Task: estimate the DFT-r2SCAN result for Al2SiO5 [C2/c].
Answer: ΔEf -2.95 eV per atom
In experiments on Al2SiO5 (sillimanite, Pnma), the formation enthalpy is -623.7 kcal/mol (298 K).

Q: What does DFT-r2SCAN give for spinel Si₃N₄ (under uniaxial strain of +0.8% in the [110] direction)?
A: The electron effective mass m* is 0.38 m_0.
Experimentally, Si3N4 (amorphous) has an electron mass of 0.5 m_e (film, approximate value).

Task: estimate the DFT-r2SCAN result for K₃BS₃ [P2₁/c].
Answer: mean atomic volume 26.4 A^3/atom
When it is measured, the volume is 25.76 Å³/atom (diffraction).

Task: estimate the r2SCAN shifted to the HSE06 gap result for Ba₃Ir(CN)₃ [P6₃/m].
Answer: theoretical absorption onset relative to the band gap 1.00 eV, threshold energy for direct absorption of 10 per micrometer 2.42 eV, direct optical absorption coefficient α at λ = 589 nm 0.80 per μm and limiting efficiency of a 0.5-micrometre-thick solar cell based on the direct absorption spectrum 9.6 %

Q: What does DFT-r2SCAN give for TiVFe₂ [Fm3̄m]?
A: The shortest Ti–Fe bond length is 2.57 Å and the shortest V–Fe bond length is 2.57 Å.

Q: What does DFT-r2SCAN give for LaFeN₃ [C2/m]?
A: The total magnetic moment per atom is 0.00 μB/atom.

Task: estimate the PET-MAD-S 1.6 (machine-learned potential) result for CsIBr6 [R-3] (remark: without LO-TO splitting).
Answer: maximum zone-center phonon frequency (no LO-TO splitting) 197 cm-1

Q: What does DFT-HSE06 give for CdZn2In2O6 [R3m] (+3% biaxial strain in the (11-20) plane, other dimensions held)?
A: The theoretical VBM–CBM gap is 1.83 eV.

Q: What does r2SCAN+rVV10 give for Cs₃Sn₂I₂Br₅ [I4/mmm]?
A: The mean atomic volume is 42.0 A^3/atom.

Task: estimate the DFT-r2SCAN result for CuGaRhS₄ [P4₁22].
Answer: DOS(EF) 0.88 per eV per atom

Q: What does SCAN+rVV10 give for Al substituting for C (site 3 of 4) in AgC4NH3I [P-1] (1 in 16) (remark: doubtful: it includes the strain energy of another functional's geometry)?
A: The substitutional energy is 1.48 eV.

Q: What does DFT-PBEsol give for enargite-type Cu₃PS₄ ((010) biaxial strain, ε = -0.5%)?
A: The lowest Γ-point phonon frequency excluding acoustic modes (imaginary reported as negative) is 66.20 cm-1.